Calculated properties

Task: estimate the r²SCAN result for BaYSi4N7 [P63mc].
Answer: volume 12.1 Å^3/atom
Experiment gives it a volume of 11.84 Å³/atom (diffraction).

Task: estimate the r²SCAN result for Pu3SnH [Pm-3m].
Answer: volume 22.7 Å^3/atom

Task: estimate the rev-vdW-DF2 result for Hf3Te2 [I4/mmm].
Answer: volume 24.5 Å^3/atom

Task: estimate the PBEsol result for Ti3V3C2N4 [P3m1].
Answer: volume 9.0 Å^3/atom

Q: What does PBEsol give for Al4GaN4As [Imm2]?
A: The volume is 12.5 Å^3/atom.

Q: What does HSE06+D3 give for K2BaSb2 [R-3m]?
A: The volume is 35.1 Å^3/atom.

Task: estimate the HISS result for Rh10SnPb [C2/m].
Answer: volume 14.5 Å^3/atom

Q: What does LDA give for Mg4HgO5 [I4/m]?
A: The volume is 10.2 Å^3/atom.

Task: estimate the r2SCAN+U result for TlMnMoF6 [P-31c].
Answer: volume 18.1 Å^3/atom

Q: What does r2SCAN+D4 give for LiI2 [Cm]?
A: The volume is 33.0 Å^3/atom.

Task: estimate the PET-OMAD-S+D3(BJ) (machine-learned potential) result for Ga2TeSe [Pm].
Answer: volume 25.4 Å^3/atom

Q: What does r2SCAN+rVV10 give for HgPaCl2 [R-3m]?
A: The volume is 26.8 Å^3/atom.

Task: estimate the r²SCAN result for orthorhombic BeSiN2 [Pna21] (-1.5% biaxial strain in the (001) plane).
Answer: volume 8.1 Å^3/atom
Experiment gives unstrained BeSiN2 (Pna21) a volume of 8.36 Å³/atom (diffraction).

Task: estimate the r²SCAN result for KAg2GeF8 [P-1].
Answer: volume 14.6 Å^3/atom

Task: estimate the r²SCAN result for K3Tl2PtO6 [C2/m].
Answer: volume 15.4 Å^3/atom

Task: estimate the MACE-MPA-0 (machine-learned potential) result for Sc4PbTe3 [Pm-3m].
Answer: volume 25.8 Å^3/atom

Q: What does r²SCAN give for Pb2YAlS5 [Cmc21]?
A: The volume is 24.4 Å^3/atom.

Q: What does r²SCAN give for CoRuSn4 [I422]?
A: The volume is 19.1 Å^3/atom.

Q: What does mBEEF give for KBr2 [C2/m]?
A: The volume is 39.3 Å^3/atom.

Task: estimate the r²SCAN result for Pd3Ge [P63/mmc].
Answer: volume 14.8 Å^3/atom

Task: estimate the r²SCAN result for Ca2Pt2Cd [Immm].
Answer: volume 22.4 Å^3/atom

Q: What does HSE12s give for CoGe2 [Pnnm]?
A: The volume is 14.7 Å^3/atom.

Q: What does r²SCAN give for Sr2Pd21As6 [Fm-3m]?
A: The volume is 16.7 Å^3/atom.

Task: estimate the LDA result for AuRhO2 [P63/mmc].
Answer: volume 12.3 Å^3/atom

Q: What does r2SCAN+rVV10 give for Cs4VS4 [P42/nmc]?
A: The volume is 35.8 Å^3/atom.

Q: What does HSE06 give for Hf2MoPt [P4/mmm]?
A: The volume is 18.1 Å^3/atom.

Q: What does BEEF-vdW give for Rb2SrCaAsP [Pmm2] (1 + 1 superlattice)?
A: The volume is 37.4 Å^3/atom.

Task: estimate the r2SCAN+rVV10 result for C20H20Br2CuN4O4 [P-1].
Answer: volume 10.0 Å^3/atom

Task: estimate the r²SCAN result for TbFe5P3 [Pnma].
Answer: volume 13.3 Å^3/atom

Task: estimate the r²SCAN result for scandium monoselenide (ScSe) [P63/mmc].
Answer: volume 20.4 Å^3/atom
Measurements on ScSe (Fm-3m) find a volume of 20.09 Å³/atom (diffraction).

Task: estimate the r²SCAN result for Cr5Se8 [C2/m].
Answer: volume 20.5 Å^3/atom

Q: What does r²SCAN give for AgAu2Sn8 [C2/m]?
A: The volume is 25.0 Å^3/atom.